{"formula": "Cu3AsSe4", "sg": "Pmn21", "xc": "r2SCAN", "magnetic moment per atom [μB per atom]": 0.00}
{"formula": "orthorhombic LaGe (lanthanum monogermanide)", "sg": "Pnma", "xc": "r2SCAN", "magnetic moment per atom [μB per atom]": 0.00}
{"formula": "monoclinic CrCl₃ (chromium(III) chloride)", "sg": "C2/m", "xc": "HSE06+D3", "remark": "D3 may have made this false", "magnetic moment per atom [μB per atom]": 0.75, "experiment": "CrCl3 (rhombohedral low-temperature phase, R-3): saturation moment per atom 0.75 μB (in a saturating field, 2 K, magnetization)"}
{"formula": "monoclinic CoBa₂Cl₆", "sg": "P2₁/c", "xc": "r2SCAN+U+rVV10", "magnetic moment per atom [μB per atom]": 0.00}
{"formula": "cubic RuNiNb₆", "sg": "Pm3̄", "xc": "r2SCAN", "magnetic moment per atom [μB per atom]": 0.04}
{"formula": "cubic Ti₁₆AlMg₇O₃₂", "sg": "P4̄3m", "xc": "r2SCAN", "magnetic moment per atom [μB per atom]": 0.02}
{"formula": "cubic MnAu₃NaTe₄", "sg": "P4̄3m", "xc": "rMS-RPBEl", "magnetic moment per atom [μB per atom]": 0.35}
{"formula": "Sr2CuRhO6", "sg": "I4/m", "xc": "r2SCAN", "magnetic moment per atom [μB per atom]": 0.40}
{"formula": "Pd2Ni13", "sg": "P-1", "case": "on the lattice of Pd2Cu13", "xc": "r2SCAN", "magnetic moment per atom [μB per atom]": 0.73}
{"formula": "CsMnO2", "sg": "I-42d", "xc": "r2SCAN+U", "magnetic moment per atom [μB per atom]": 1.00}
{"formula": "D03 GaFe₃", "sg": "Fm3̄m", "case": "at 2 GPa", "xc": "r2SCAN", "magnetic moment per atom [μB per atom]": 1.91}
{"formula": "orthorhombic MoOF₃ (molybdenum oxytrifluoride)", "sg": "Imm2", "xc": "r2SCAN+U+rVV10", "magnetic moment per atom [μB per atom]": 0.00}
{"formula": "monoclinic UCe₂Sr₃N₆", "sg": "C2/m", "xc": "r2SCAN", "magnetic moment per atom [μB per atom]": 0.00}
{"formula": "tetragonal NiBiO₄", "sg": "I4₁md", "xc": "r2SCAN+U+rVV10", "magnetic moment per atom [μB per atom]": 0.17}
{"formula": "triclinic NbGdSrBaO₆", "sg": "P1̄", "xc": "r2SCAN", "magnetic moment per atom [μB per atom]": 0.70}
{"formula": "orthorhombic HfEuS₃", "sg": "Pnma", "xc": "r2SCAN", "magnetic moment per atom [μB per atom]": 0.00}